The first ionization energy of the iridium (Ir) atom is 8.97 eV.

For platinum (Pt), the first ionization energy is 8.96 eV.

The measured first ionization energy of gold (Au) is 9.23 eV.

The first ionization energy of the mercury (Hg) atom is 10.44 eV.